DFT results

Rb2Sn2O3 [R-3m] by r2SCAN -> average volume per atom 23.3 Å3/atom [experiment: volume 23.07 Å³/atom (diffraction)]
Ca2ZnN2 [I4/mmm] by PBE -> average volume per atom 16.3 Å3/atom [experiment: volume 16.26 Å³/atom (diffraction)]
MgAlZrN₃ [R3m, no. 160] by r2SCAN -> average volume per atom 11.3 Å3/atom
InSiTe₃ [R3̄, no. 148] by r²SCAN+rVV10 -> average volume per atom 31.3 Å3/atom
Nd2MnMoO6 [P21/c] by r²SCAN+U -> average volume per atom 12.9 Å3/atom
B1 yttrium monoselenide, +2% (001) biaxial strain by PBEsol -> average volume per atom 23.9 Å3/atom [experiment: unstrained YSe (Fm-3m): volume 23.19 Å³/atom (diffraction)]
Cs₂HfTe₃ [Ima2, no. 46] by PBE -> average volume per atom 43.1 Å3/atom
Sr₂InN [Cmcm, no. 63] by r²SCAN+rVV10 -> average volume per atom 25.6 Å3/atom
TlICl [C2/c, no. 15] by r²SCAN+rVV10 -> average volume per atom 36.7 Å3/atom
RbGeIBr₂ [Amm2, no. 38] by r²SCAN+rVV10 -> average volume per atom 36.2 Å3/atom
Ti₂CH [P3m1, no. 156] by r2SCAN -> average volume per atom 10.2 Å3/atom
Pt₂Al₃ [P3̄m1, no. 164] by PBE -> average volume per atom 16.4 Å3/atom
wurtzite ZnS [P63mc], +1.6% uniaxial strain along [0001] by PBEsol -> average volume per atom 19.3 Å3/atom [experiment: unstrained ZnS (P63mc): volume 19.81 Å³/atom (diffraction)]
rutile SnO2 [P42/mnm] by PBEsol -> average volume per atom 12.2 Å3/atom [experiment: volume 11.92 Å³/atom (diffraction)]
GaBP2 [P3m1] by MACE-MPA-0+D3(BJ) (machine-learned potential) -> average volume per atom 15.2 Å3/atom
MnFe₆ZnC [I4̄m2, no. 119] by r2SCAN -> average volume per atom 11.5 Å3/atom
PuZn2 [Fd-3m] by r2SCAN -> average volume per atom 18.8 Å3/atom [experiment: volume 19.47 Å³/atom (diffraction)]
LiCoF₄ [Cmmm, no. 65] by PBEsol -> average volume per atom 10.2 Å3/atom [experiment: LiCoF4 (P21/c): volume 10.65 Å³/atom (diffraction)]
NaLiS [F4̄3m, no. 216] by PET-OMAD-S (machine-learned potential) -> average volume per atom 19.4 Å3/atom
Ge₃Si [P4̄m2, no. 115], -1.5% (001) biaxial strain by PBE -> average volume per atom 22.5 Å3/atom
orthorhombic silver indium sulfide by r2SCAN -> average volume per atom 24.7 Å3/atom [experiment: volume 24.22 Å³/atom (diffraction)]
Ba4HfSn3O12 [Im-3m] by r2SCAN -> average volume per atom 14.2 Å3/atom
rock-salt hafnium nitride by LAK -> average volume per atom 11.7 Å3/atom [experiment: volume 11.53 Å³/atom (diffraction)]
barium indium tantalate [Fm3̄m, no. 225] by HSE06 -> average volume per atom 14.2 Å3/atom
CsLi₃Cd₂Se₄ [P3̄m1, no. 164] by r2SCAN -> average volume per atom 25.1 Å3/atom
RbAlTi₂O₆ [C2/m, no. 12] by r²SCAN+rVV10 -> average volume per atom 13.2 Å3/atom
Li₂AuCl₃ [R3̄m, no. 166] by r²SCAN+rVV10 -> average volume per atom 19.2 Å3/atom
tetragonal spinel copper manganite by r2SCAN -> average volume per atom 10.2 Å3/atom [experiment: CuMn2O4 (Fd-3m): volume 10.25 Å³/atom (diffraction)]
YTa₆Ru₃ [P4/mmm, no. 123] by r2SCAN -> average volume per atom 17.4 Å3/atom
TiMo [Cmmm, no. 65] by PBEsol -> average volume per atom 15.4 Å3/atom
YNiSb [F-43m], at 3 GPa by rSCAN -> average volume per atom 20.5 Å3/atom [experiment: YNiSb (F-43m) at ambient pressure: volume 20.96 Å³/atom (diffraction)]
RuAgPt2 [P3m1] by PBE -> average volume per atom 15.7 Å3/atom